DFT results

r2SCAN+U gives HgIn2NpCl6 (space group R3) an energy separation between the spin-up and spin-down valence band maxima of 0.07 eV and an onset of opposite-spin states above the bottom of the conduction band of 0.67 eV. r2SCAN gives Ir3Te4Se2 (space group C2/m) a DOS at the Fermi level (SOC included) of 0.41 per eV per atom. r2SCAN gives the (21-30) facet of Zr2Fe3Si (space group P63/mmc) a surface energy per unit area of 2.43 J m-2. r2SCAN+U predicts that MnGa2F6 (space group C2/c) has a CBM effective mass of 0.87 m₀. r2SCAN gives BaNi12B6 (space group R-3m) a u_rms of Ba along c at 298 K of 0.072 Å, an rms thermal displacement of Ba atoms normal to the c axis at 298 K of 0.072 Å, a u_rms of Ni along c at 298 K of 0.063 Å, an rms thermal displacement of Ni atoms normal to the c axis at 298 K of 0.066 Å, a u_rms of B along c at 298 K of 0.079 Å and an rms thermal displacement of B atoms normal to the c axis at 298 K of 0.076 Å. BEEF-vdW predicts that the (110) facet of Rh5Cu (space group C2/m) (6.8 Å film) has a work function φ of 4.83 eV. HSE06 gives interstitial Pt in SiO2 glass (mean over sites) (remark: this method missed its lab check; a learned potential made the glass; HSE06 spreads holes too much in silica; often inside a band) a vertical CTL (+1 → +2) vs. VBM of -0.23 eV, a vertical charge transition level below the CBM, charge +1 to +2 of 7.72 eV, a vertical CTL (0 → -1) vs. VBM of 7.82 eV and a vertical charge transition level below the CBM, charge 0 to -1 of -0.33 eV. r2SCAN with HSE06 band edges gives a substitutional N impurity at the O site in LiC2O2 (space group C2/m) (site 4h at 0 0.26 0.5, in the growth that favours it most) a formation energy in the 0 charge state with the Fermi level at the valence band maximum of 2.48 eV and a formation energy in the -1 charge state with the Fermi level at the valence band maximum of 5.13 eV. In the lab, NbPt3 (P21/m) shows a volume of 15.35 Å³/atom (diffraction). PBEsol+D3(BJ) gives NbPt3 (space group Pm-3m) a cell volume per atom of 15.0 Å³ per atom. HSE06 with spin–orbit coupling predicts that chalcopyrite CdGeAs2 has an undoped Seebeck coefficient at room temperature of -569 μV K⁻¹, an undoped Seebeck coefficient at 600 K of -325 μV K⁻¹ and an undoped Seebeck coefficient at 900 K of -220 μV K⁻¹. r2SCAN gives ZnBeO2 (space group I-42d) (temperature: 300, grain: 20) a κL,c(300 K) from DFT (r2SCAN) + phonon BTE of 23.50 W/m·K. HSE06 with spin–orbit coupling predicts that hole carriers in calcite-type ScBO3 has a max. power factor/τ (T = 300 K) of 40 ×10¹⁰ W/(m K² s), a max. power factor/τ (T = 600 K) of 55 ×10¹⁰ W/(m K² s) and a max. power factor/τ (T = 900 K) of 59 ×10¹⁰ W/(m K² s). r2SCAN predicts that SrTl3 (space group Pm-3m) has a Sr 4d PDOS at EF (states/eV/Sr atom) of 0.57, a Tl 6s PDOS at EF (states/eV/Tl atom) of 0.063 and a Tl 6p PDOS at EF (states/eV/Tl atom) of 0.46. r2SCAN+rVV10 gives TlAgTe (space group Pnma) an electron occupation of the 6s subshell per thallium atom of 1.9, a VBM-referenced center of mass of the occupied Tl 6s partial DOS of -5.25 eV, an electron occupation of the 6p subshell per thallium atom of 1.2, an electron occupation of the 4d subshell per silver atom of 9.9, a VBM-referenced center of mass of the occupied Ag 4d partial DOS of -4.21 eV and an electron occupation of the 5s subshell per tellurium atom of 1.8. r2SCAN+rVV10 predicts that AsTe (space group C2) has a main component Vzz of the EFG tensor at As of -14.7 ×10²¹ V/m², an asymmetry parameter η of the As EFG tensor of 0.45, an As quadrupolar coupling constant CQ (absolute value) of 111 MHz, a frequency of the uppermost As NQR line of 57.1 MHz, a main component Vzz of the EFG tensor at Te of -67.8 ×10²¹ V/m² and an asymmetry parameter η of the Te EFG tensor of 0.26. HSE03 predicts that a neutral N vacancy (next to 2 Ca, 3 Y and 1 Zr) in CaY3Zr2N6 (space group C2/m) (36-atom cell) has a density of states within about 0.4 eV of the Fermi energy of 0.172 states/eV per atom. vdW-DF-cx gives Lu2C (space group R-3m) a heat of formation of -0.41 eV/atom. HSE06 gives a substitutional Si impurity at the B site in K3B6O10Br (space group R3m) (site 9b at 0.25 0.75 0.34) an E(+/−) - E_VBM of 5.06 eV and an E_CBM - E(+/−) of 1.59 eV. r2SCAN gives MoNiPt (space group Imm2) a CIE 1976 lightness of 83, a color coordinate a* of 1, a CIE b* of -2 and a C* (CIELAB color) of 2. PBEsol gives YInSe3 (space group Pnma) a frequency of the lowest Γ-point optical mode (negative values denote imaginary frequencies) of -45.18 1/cm. r2SCAN with HSE06 band edges gives a Zn-site vacancy in Mg2HgZnS4 (space group I-42m) (remark: further charges may be stable) a 0–0 transition energy for electron capture starting from charge state -1 of 1.33 eV, a lattice relaxation energy for electron capture by the -1 charge state of 0.56 eV, a mean phonon energy ħω for electron capture at q = -1 of 26 meV, a Huang–Rhys factor S (lower bound, electron capture, q = -1) of 21.7, a classical barrier for nonradiative electron capture in the -1 charge state of 0.27 eV and a vertical emission energy for radiative electron capture by the -1 state of 0.78 eV. When C4H12Cl3CuN2 (C2/c) is measured, the volume is 10.12 Å³/atom (100 K, diffraction). r2SCAN+rVV10 predicts that C4H12Cl3CuN2 (space group C2/c) has a cell volume per atom of 9.9 Å³ per atom. r2SCAN+rVV10 with HSE06 band edges predicts that a Bi-site vacancy in SrBiS2F (space group P4/nmm) (remark: By its imaginary polar vibration the perfect crystal would distort at 0 K, and these numbers are for the undistorted form) has a 0–0 transition energy for electron capture starting from charge state +3 of 0.83 eV and a lattice relaxation energy for electron capture by the +3 charge state of 1.06 eV. r2SCAN gives ZnGa11 (space group P6/mmm) an electron occupation of the 3d subshell per zinc atom of 10, an occupied Zn 3d band center relative to the Fermi level of -7.53 eV, an electron occupation of the 4s subshell per gallium atom of 1.2, an occupied Ga 4s band center relative to the Fermi level of -5.26 eV, an electron occupation of the 4p subshell per gallium atom of 1.8 and an occupied Ga 4p band center relative to the Fermi level of -4.37 eV.